DFT results

| crystal | symmetry | functional | E_form [eV per atom] | observed |
|---|---|---|---|---|
| MgCdTe2 | I-42d | r2SCAN+rVV10 | -0.77 | - |
| AlB2-type MnB2 | P6/mmm | revPBE+D3 | -0.39 | formation enthalpy = -63.4 kJ/mol (at 298 K, by high-temperature solution calorimetry) |